{"compound": "Fe5NbO10", "space_group": "P-1", "method": "r²SCAN+U", "average volume per atom [Å^3/atom]": 10.8}
{"compound": "orthorhombic GeS", "space_group": "Pnma", "lab value": "volume 20.48 Å³/atom (diffraction)", "method": "optB86b-vdW", "average volume per atom [Å^3/atom]": 20.7}
{"compound": "Pd₄Mo", "space_group": "I4/m, tetragonal", "method": "DFT-r2SCAN", "average volume per atom [Å^3/atom]": 14.9}
{"compound": "Y3Zr3NbN8", "space_group": "R-3m", "method": "DFT-r2SCAN", "average volume per atom [Å^3/atom]": 13.5}
{"compound": "Al₇Ag", "space_group": "Fm3̄m, cubic", "method": "DFT-r2SCAN", "average volume per atom [Å^3/atom]": 16.1}
{"compound": "Ga₃RbO₅", "space_group": "Pbcm, orthorhombic", "method": "DFT-r2SCAN", "average volume per atom [Å^3/atom]": 12.1}
{"compound": "Nd₂BaS₄", "space_group": "Pnma, orthorhombic", "method": "r²SCAN+rVV10", "average volume per atom [Å^3/atom]": 26.7}
{"compound": "alpha-quartz germanium oxide", "space_group": "P3₁21, trigonal", "system": "biaxially strained by -1.5% in the (0001) plane", "lab value": "unstrained GeO2 (P3221): volume 13.53 Å³/atom (diffraction)", "method": "PET-OMAD-S (machine-learned potential)", "average volume per atom [Å^3/atom]": 13.3}